compound & space group & system & functional & remark & result & lab value \\
\hline
Sr2Bi & I4/mmm & - & r2SCAN+rVV10 & - & Sr 4d partial density of states at the Fermi level per eV per Sr atom 0.27; Bi 6s partial density of states at the Fermi level per eV per Bi atom 0.007; Bi 6p partial density of states at the Fermi level per eV per Bi atom 0.052 & - \\
DyScO2Se & P2_1/m & - & r2SCAN & - & effective mass of electrons at an angle of 10° to the crystallographic c axis 0.59 m_e; m$_{e}$* at 10° from the (100) plane normal 0.93 m_e; electron effective mass along the b axis 0.96 m_e & - \\
monoclinic C$_{12}$H$_{12}$Cl$_{2}$CuN$_{8}$O$_{8}$ & C2/m, no. 12 & - & r2SCAN+rVV10 & - & avg. Bader charge (Cu) 1.16 e; avg. Bader charge (C) 0.65 e; avg. Bader charge (O) -1.05 e; avg. Bader charge (N) -1.31 e; avg. Bader charge (H) 0.28 e; avg. Bader charge (Cl) 3.28 e & - \\
orthorhombic Sr$_{2}$PdCuAl$_{4}$ & Amm2, no. 38 & - & r2SCAN & - & K$_{0}$ 55 GPa & - \\
triclinic Sr$_{2}$Ru$_{3}$O$_{10}$(001) & P$\bar{1}$, no. 2 & terminated by half a layer of O, with O and Sr beneath & r2SCAN & - & averaged surface energy E$_{surf}$ 0.66 J m-2; tensile surface stress averaged over both faces and all in-plane directions -1.0 N/m & - \\
tetragonal lithium niobate (LiNbO$_{3}$) & P4mm, no. 99 & - & PBEsol & without LO-TO splitting & maximum zone-center phonon frequency (no LO-TO splitting) 747 cm-1 & LiNbO3 (R-3): highest zone-centre phonon 738 cm⁻¹ (powder, Raman scattering) \\
triclinic Ag$_{2}$CdIBr$_{3}$ & P1, no. 1 & - & r2SCAN & - & bandgap (r2SCAN, SOC not included) 2.11 eV & - \\
monoclinic Rb$_{2}$YScTe$_{4}$ & P2/m, no. 10 & point defect Zr$_{\mathrm{Y}}$ & HSE06 & - & (+1/0) level relative to the valence band maximum 1.22 eV; (+1/0) level's depth below the conduction band minimum 0.54 eV & - \\
Ti4AuGeC2 & P-6m2 & - & r2SCAN & - & ⟨V$_{Bader}$⟩(Ti) 9.3 Å^3; ⟨V$_{Bader}$⟩(Au) 23.7 Å^3; ⟨V$_{Bader}$⟩(Ge) 21.5 Å^3; ⟨V$_{Bader}$⟩(C) 13.1 Å^3 & - \\
Sc4Pd2In5 & P2/m & - & r2SCAN & - & crystal elongation from the Wulff construction 1.02; particle flatness (Wulff model) 1.014; area fraction of the dominant facet family in the Wulff shape 18 %; ⟨γ⟩_Wulff 1.13 J m-2; 5 nm particle formation energy -0.472 eV per atom; sphericity of the Wulff shape 0.95 & - \\
Na3PaNp2S6 & C2/m & - & r2SCAN & - & avg. Bader charge (Na) 0.87 e; avg. Bader charge (Pa) 2.10 e; avg. Bader charge (Np) 1.79 e; avg. Bader charge (S) -1.38 e & - \\
tetragonal ScHfZr$_{2}$N & P4/mmm, no. 123 & - & r2SCAN & - & scandium electric field gradient (V$_{zz}$) 0.97 ×10²¹ V/m²; EFG asymmetry parameter η at the Sc site 0.00; unsigned quadrupole coupling constant (QCC) of Sc 5.16 MHz; maximum scandium nuclear quadrupole resonance (NQR) frequency 1.11 MHz; hafnium electric field gradient (V$_{zz}$) -38.7 ×10²¹ V/m²; EFG asymmetry parameter η at the Hf site 0.00 & - \\